Hafnium
Ionization potential: 6.83 eV

Gadolinium
Ionization potential: 6.15 eV

Chromium
Ionization potential: 6.77 eV

Nitrogen
Ionization potential: 14.53 eV